DFT results

crystal, space group, system, measured, method, remark, result
AgSn₃, P-3m1, constrained to the AgIn₃ lattice, -, DFT (PBE), -, density of states within about 0.2 eV of the Fermi level 0.511 states/eV per atom
zinc-blende GaP, F-43m, -, "hole mass 0.5 m_e (298 K), shear modulus 58 GPa (zincblende, isotropic polycrystal average), Young's modulus 140 GPa, C11 140.5 GPa (zinc blende, 300 K), C12 62 GPa, C44 70.5 GPa (cubic, single crystal)", DFT (PBEsol), -, hole mass (harmonic mean over directions) 0.206 m_e; shear modulus (Hill average) 53.18 GPa; Young's modulus (Hill average) 131.9 GPa; elastic constant C11 134.3 GPa; elastic constant C12 59.98 GPa; elastic constant C44 67.62 GPa
gallium(III) antimonide-I, -, under uniaxial strain of +3% in the [001] direction, -, r2SCAN+rVV10, -, "energy relative to the unstrained cell 4.978 meV/atom; uniaxial stress, positive in tension 1.993 GPa"
TaAs₂S₂, R3m, -, -, r2SCAN+D3, -, volume 21.1 Å³ per atom
Hf3CN2, P-3m1, "O substituting for N, 1 in 8", -, DFT (PBEsol), -, density of states within about 0.4 eV of the Fermi level 0.264 states/eV per atom
NiWMoAl, F-43m, -, -, EAM (force field), -, shear modulus (Hill average) 42.97 GPa; Young's modulus (Hill average) 117.3 GPa; elastic constant C11 175.0 GPa; elastic constant C12 128.8 GPa; elastic constant C44 65.02 GPa; Poisson's ratio (Hill average) 0.364
Rb₂GdCl₅, Cmcm, -, -, r2SCAN+rVV10, the magnetic order is undecided, largest atomic moment 6.96 μB; magnetisation 0.33 T; lead of parallel spins over the best other order 0.0 meV per magnetic atom
TaMo₂CN₂, P-6m2, -, -, DFT (PBEsol), -, volume 10.2 Å³ per atom
CsRbGe2Br6, P4/mmm, on the lattice of CsRbSn2Br6, -, PBE+D3(BJ), -, mean electron mass 0.22 electron masses
AgCoF₅, C2/c, -, -, DFT (r2SCAN), -, largest altermagnetic splitting 0.10 eV; mean altermagnetic splitting 0.013 eV; lead of the best altermagnetic order over the best other 8.1 meV per magnetic atom
RbSbClF5, Cmcm, -, -, hybrid DFT (HSE06), -, computed band gap 5.62 eV
zinc-blende gallium(III) arsenide, -, under +0.75% shear between [110] and [001], "unstrained GaAs (F-43m): band gap 1.42 eV (300 K, bulk)", HSE06@PBE, -, computed band gap 1.10 eV
YPd2Si2, I4/mmm, -, -, PET-OMAD-S (machine-learned potential), -, elastic constant C44 71.65 GPa; Poisson's ratio (Hill average) 0.326; longitudinal speed of sound in a polycrystal 5.340 km/s; transverse speed of sound in a polycrystal 2.712 km/s; elastic Debye temperature 354.5 K
half-Heusler lithium zinc arsenide, -, (001) in-plane biaxial strain of -2%, -, DFT (PBEsol), -, lowest optical phonon at the zone centre (negative if imaginary) 187.9 cm⁻¹; mean lattice thermal conductivity at 300 K 8.012 W/(m K); lattice thermal conductivity across the c axis at 300 K 7.776 W/(m K); lattice thermal conductivity along the c axis at 300 K 8.484 W/(m K); mean lattice thermal conductivity at 300 K with a single isotope of each element 8.212 W/(m K)
ZnC₂N₄H₂, Pnnm, -, -, r2SCAN+rVV10, -, volume 10.3 Å³ per atom
Rb₃HfTe₃Br, P6₃/mmc, -, -, "a learned potential, on a structure that the potential relaxed and DFT didn't", -, "volume by a learned potential, on a structure that it relaxed and DFT didn't 37.58 Å³ per atom; formation energy by a learned potential, on a structure that it relaxed and DFT didn't -1.329 eV per atom; energy above rivals by a learned potential, on a structure that it relaxed and DFT didn't 48 meV per atom"
LiSrAs, P-6m2, -, -, DFT (r2SCAN), without LO-TO splitting, top optical phonon 401 cm⁻¹
Dy2MoSiO8, I-4m2, -, -, DFT (r2SCAN), -, volume 13.2 Å³ per atom
PaOF₃, Pnma, -, -, r2SCAN+rVV10, -, density 6.25 g/cm³; cohesive energy 6.41 eV/atom
boron nitride (BN), Fmm2, -, "BN (hexagonal layered, P63/mmc): smallest direct gap 6.36 eV (film, 300 K, photocurrent excitation spectroscopy)", mBJ, -, computed smallest direct gap 6.336 eV
TaSeS, P3m1, -, -, rev-vdW-DF2, -, density 7.80 g/cm³; energy above competing phases 5 meV/atom; states at Fermi level 0.88 per eV per atom
KLiS, P4/nmm, -, -, PET-OMAD-S (machine-learned potential), -, bulk modulus 29 GPa
U₃Co₁₃B₂, P6/mmm, -, -, DFT (r2SCAN), -, density 11.15 g/cm³; energy above competing phases 19 meV/atom; cohesive energy 5.16 eV/atom; states at Fermi level 0.91 per eV per atom
Ca3Rh2Be2Si4, Immm, -, -, DFT (r2SCAN), -, computed band gap 0.00 eV
WPBr, R3m, "2D sheet, 3-layer-thick film", -, PBE+D3(BJ), -, cleavage energy 1.21 J/m²
LuPt2, Fd-3m, -, -, DFT (PBE), -, density 16.89 g/cm³; energy above competing phases 53 meV/atom; cohesive energy 6.14 eV/atom; states at Fermi level 0.70 per eV per atom
half-Heusler yttrium palladium bismuthide, F-43m, -, -, DFT (r2SCAN), -, density 8.98 g/cm³; energy above competing phases -144 meV/atom; cohesive energy 4.55 eV/atom
rock-salt sodium hydride, -, -, -, DFT (PBE), -, mean electron mass 0.48 electron masses
trivanadium heptaoxide (V₃O₇), Cm, -, "V3O7 (C2/c): density 3.46 g/cm³ (single crystal, macroscopic density)", DFT (r2SCAN), -, density 3.99 g/cm³; cohesive energy 5.87 eV/atom
KHg(CN)₂I, Cmcm, -, -, "r2SCAN, of the electrons alone, at long wavelengths", -, birefringence 0.152; refractive index 1.839
NiRhAl, P3m1, -, -, DFT (PBEsol), -, lowest optical phonon at the zone centre (negative if imaginary) 105.7 cm⁻¹; resistivity from phonons at 300 K (in the basal plane) 8.039 μΩ cm; resistivity from phonons at 300 K (along c) 17.80 μΩ cm; electron-phonon coupling constant λ 0.210; electrons' mean free path at 300 K 10.13 nm
(H₃O)H₂SO₄(HSO₄)·H₂O, P1, -, -, DFT (r2SCAN), -, net moment 0.00 μB per atom